Table 2. Electron affinity of some elements
Element	EA (eV)
sodium	0.55
silver	1.30
helium	unbound
arsenic	0.80
iridium	1.56